Computed values

[r²SCAN] tetragonal Cr2MnSnN in P4/mmm, tetragonal: ΔEf = -0.3 eV/atom
[r²SCAN] tetragonal LiAlGeS4 in I-4, tetragonal: ΔEf = -1.0 eV/atom
[r²SCAN+rVV10] tetragonal Zn2GaSbN4 in I-4m2, tetragonal: ΔEf = 0.1 eV/atom
[r²SCAN] orthorhombic Ca2LaAg in Cmcm, orthorhombic: ΔEf = -0.1 eV/atom
[r²SCAN] orthorhombic Pd5CuAu6 in Immm, orthorhombic: ΔEf = -0.1 eV/atom
[WC] rhombohedral Ge3SeS5 in R3, rhombohedral (remark: doubtful: it includes the strain energy of another functional's geometry): ΔEf = -0.3 eV/atom
[GGA-PBEsol] hexagonal TiIrP in P-62m, hexagonal: ΔEf = -1.1 eV/atom
[r²SCAN] Y16CuSi31 in Fmm2: ΔEf = -0.6 eV/atom
[r²SCAN] tetragonal YTaO4 in I4_1/a, tetragonal: ΔEf = -3.5 eV/atom; vs measured: YTaO4 (M' monoclinic, P2/c): formation enthalpy = -2067 kJ/mol (powder, 298 K, oxide melt solution calorimetry with literature oxide enthalpies)
[r²SCAN] rhombohedral Mo3WCr9 in R3m, rhombohedral: ΔEf = 0.3 eV/atom
[r²SCAN] trigonal Ti2NiB3 in P-3m1, trigonal: ΔEf = -0.8 eV/atom
[r²SCAN+rVV10] TlHSO4 in P21/c: ΔEf = -1.3 eV/atom